Calculated properties

Crystal & Symmetry & experiment & Functional & Remark & Pugh's ratio B/G & Longitudinal sound velocity vL [km/s] & vt [km/s] & Mean sound velocity vm [km/s] & θD [K] & Minimum lattice thermal conductivity [W/m·K] \\
\hline
CuNbO3 & P2_1/c & - & r2SCAN meta-GGA & - & 3.52 & 6.44 & 2.92 & 3.30 & 440 & 1.4 \\
3R-NbS2 & - & Debye temperature 361 K (3-layer polytype, powder, calorimetric, relaxation calorimetry) & r2SCAN+rVV10 & - & 1.67 & 4.57 & 2.64 & 2.93 & 323 & 0.75 \\
GeRuSiY & P2_1/m & - & r2SCAN meta-GGA & metallic, and in good metals electrons carry most of the heat & 2.26 & 5.57 & 2.94 & 3.28 & 371 & 0.92 \\
Y2IrSi3 & Fmmm & - & r2SCAN meta-GGA & metallic, and in good metals electrons carry most of the heat & 1.58 & 5.79 & 3.40 & 3.76 & 417 & 0.97 \\
LaO6RhSb & P312 & - & r2SCAN meta-GGA & - & 2.70 & 5.94 & 2.96 & 3.32 & 412 & 1.1 \\
CaPt4Sn2Y & P-6m2 & - & r2SCAN meta-GGA & metallic, and in good metals electrons carry most of the heat & 2.45 & 3.88 & 1.99 & 2.23 & 244 & 0.59 \\
HfMg2Zr & P4mm & - & r2SCAN meta-GGA & metallic, and in good metals electrons carry most of the heat & 1.84 & 4.24 & 2.38 & 2.65 & 279 & 0.62 \\
GeRu2SiSr2 & P4mm & - & r2SCAN meta-GGA & metallic, and in good metals electrons carry most of the heat & 1.19 & 3.65 & 2.30 & 2.53 & 263 & 0.56 \\
Sr3MgIn2 & P4/mmm & - & r2SCAN meta-GGA & metallic, and in good metals electrons carry most of the heat & 1.60 & 3.45 & 2.02 & 2.24 & 204 & 0.39 \\
KS2Zr & R-3m & - & r2SCAN meta-GGA & metallic, and in good metals electrons carry most of the heat & 1.58 & 5.61 & 3.29 & 3.65 & 385 & 0.85 \\
Bi2BrHoO4 & P4/mmm & - & r2SCAN meta-GGA & - & 1.77 & 3.91 & 2.22 & 2.46 & 284 & 0.69 \\
Ge6Ru7Y4 & Im-3m & - & r2SCAN meta-GGA & metallic, and in good metals electrons carry most of the heat & 1.82 & 5.56 & 3.13 & 3.48 & 403 & 0.99 \\
MnNi2O6Rh & R3 & - & r2SCAN+U & - & 2.04 & 7.40 & 4.03 & 4.49 & 626 & 1.9 \\
Au3NbSe4 & P-43m & - & r2SCAN+rVV10 & - & 2.05 & 2.78 & 1.51 & 1.68 & 167 & 0.36 \\
HfMoV4 & F-43m & - & r2SCAN meta-GGA & metallic, and in good metals electrons carry most of the heat & 7.38 & 5.01 & 1.70 & 1.93 & 233 & 0.77 \\
AuIr2Sc3 & P4/mmm & - & r2SCAN meta-GGA & metallic, and in good metals electrons carry most of the heat & 2.37 & 4.57 & 2.37 & 2.65 & 304 & 0.77 \\